Calculated properties

CrRh2Zn (space group P4/mmm, tetragonal)
functional: r2SCAN meta-GGA
bulk modulus K: 200 GPa

Zn3N2 (space group Ia-3)
functional: r2SCAN meta-GGA
bulk modulus K: 152 GPa

cubic lanthanum sesquioxide
functional: r2SCAN meta-GGA
bulk modulus K: 119 GPa
measured: La2O3 (P-3m1): bulk modulus = 113 GPa (powder, high-pressure equation of state)

cubic lutetium sesquioxide
functional: RPBE
bulk modulus K: 137 GPa
measured: bulk modulus = 139 GPa (293 K)

otavite (cadmium(II) carbonate) (space group R-3c, rhombohedral)
functional: rVV10
bulk modulus K: 99 GPa
measured: bulk modulus = 97 GPa (calcite structure, powder, 300 K, high-pressure energy-dispersive XRD)

LaMgPd4Sb2 (space group R-3m, rhombohedral)
functional: r2SCAN meta-GGA
bulk modulus K: 100 GPa

Ba3Cu6SiGe2 (space group C2/c)
functional: PET-OMAD-S (machine-learned potential)
bulk modulus K: 55 GPa

Mo2ZnN (space group P63/mmc)
functional: PET-OMat-S (machine-learned potential)
bulk modulus K: 201 GPa

potassium ferricyanide (K3Fe(CN)6), 1M polytype
functional: r2SCAN meta-GGA
bulk modulus K: 19 GPa

Ca3Pd2Ga2 (space group Pbcm)
functional: r2SCAN meta-GGA
bulk modulus K: 59 GPa

V3GaC2 (space group P63/mmc, hexagonal)
functional: DFT (PBEsol)
bulk modulus K: 219 GPa

TiCoZn2 (space group Pmmn)
functional: r2SCAN meta-GGA
bulk modulus K: 129 GPa

Y2PdCu3Al4 (space group P-4m2, tetragonal)
functional: r2SCAN meta-GGA
bulk modulus K: 104 GPa

SrMg2As2 (space group P-3m1, trigonal)
functional: r2SCAN+rVV10
bulk modulus K: 53 GPa

KBeSb (space group P63/mmc)
functional: DFT (PBEsol)
bulk modulus K: 34 GPa

L12 Cu3Au (space group Pm-3m)
functional: MS2
bulk modulus K: 170 GPa
measured: bulk modulus = 152 GPa

CdZnTe2 (space group P3m1)
functional: DFT (PBEsol)
bulk modulus K: 45 GPa

La5RhGa2 (space group Pbam, orthorhombic)
functional: r2SCAN meta-GGA
bulk modulus K: 47 GPa

Sr2CaAg (space group Pnma)
functional: r2SCAN meta-GGA
bulk modulus K: 19 GPa

BaNa2Mg (space group Fm-3m)
functional: PET-OMat-S (machine-learned potential)
bulk modulus K: 14 GPa

La6Ge2TeSe3 (space group C2/m, monoclinic)
functional: r2SCAN+rVV10
bulk modulus K: 66 GPa

ZrNbPd (space group P4/nmm)
functional: r2SCAN meta-GGA
bulk modulus K: 145 GPa

FeTi2(PO4)3 (space group R-3c, rhombohedral)
functional: r2SCAN+U
bulk modulus K: 145 GPa

Ni2Pt3O8 (space group C2/m, monoclinic)
functional: r2SCAN+U
bulk modulus K: 149 GPa